Within HSE06, Ag2GeF6 (P2_1/c) is found to have a calculated bandgap of 3.97 eV.

C10H10Cl6N2O2U (P-1) was studied in HSE06, where its calculated bandgap equals 4.36 eV.

Y4C4Te (P-1) was studied in r2SCAN+rVV10, where its calculated bandgap equals 0.00 eV.

Within HSE06, AgInTe2 (P3m1) is found to have a calculated bandgap of 0.00 eV. Experimentally, AgInTe2 (I-42d) has a band gap of 0.96 eV.

Tl2PbRuF8 (P2/m) was studied in r2SCAN, where its calculated bandgap equals 0.84 eV.

layered LiVO2 (R-3m) was studied in r2SCAN+U, where its calculated bandgap equals 1.06 eV.

Ca3Lu4O9 (R3) was studied in HSE06, where its calculated bandgap equals 5.38 eV.

chalcopyrite-type CuPN2 (-2.4% [001] uniaxial strain, lateral dimensions fixed) was studied in WC, where its calculated bandgap equals 1.78 eV.

Within r2SCAN+rVV10, C10H12N4OS (P-1) is found to have a calculated bandgap of 3.53 eV.

Within OFR2, Nb2FeZn (P4/mmm) is found to have a calculated bandgap of 0.00 eV.

Within HSE06, BaAl2Si2O8 (C2/c) is found to have a calculated bandgap of 6.65 eV.

Within r2SCAN+SOC, La3YO (Pm-3m) (at 0.5 gigapascals) is found to have a calculated bandgap of 0.00 eV.

ScIn6S8 (Fm-3m) was studied in r2SCAN, where its calculated bandgap equals 0.00 eV.

ordered In0.25Ga0.75P0.75Sb0.25 (P3m1) was studied in HSE06, where its calculated bandgap equals 0.22 eV.

Na3HoEr2Te6 (C2/m) was studied in r2SCAN+rVV10 (remark: 4f levels left out), where its calculated bandgap equals 1.47 eV.

Within PBEsol, ordered Ge0.8Sn0.2S0.6Se0.4 (I4/mmm) (at 1 gigapascals) is found to have a calculated bandgap of 0.00 eV.

YbAg2Si2 (I4/mmm) was studied in HISS, where its calculated bandgap equals 0.00 eV.

Ag2NiCl6 (Pnnm) was studied in HSE06, where its calculated bandgap equals 0.48 eV.

Within HSE06, BeCu2GeTe4 (I-4) is found to have a calculated bandgap of 0.81 eV.

MgCd2S3 (P3m1) was studied in HSE06@PBE, where its calculated bandgap equals 2.55 eV.

Within MGGAC, ordered Zr0.5Ti0.5Si (Amm2) is found to have a calculated bandgap of 0.00 eV.

Within GW (G0W0 from r2SCAN), spinel ZnGa2O4 (start: r²SCAN) is found to have a calculated bandgap of 4.98 eV.

Pr4O3I4 (Pmm2) was studied in HSE06 (remark: 4f levels left out), where its calculated bandgap equals 1.27 eV.

Within HSE06, CrMo2S4 (C2/c) is found to have a calculated bandgap of 0.83 eV.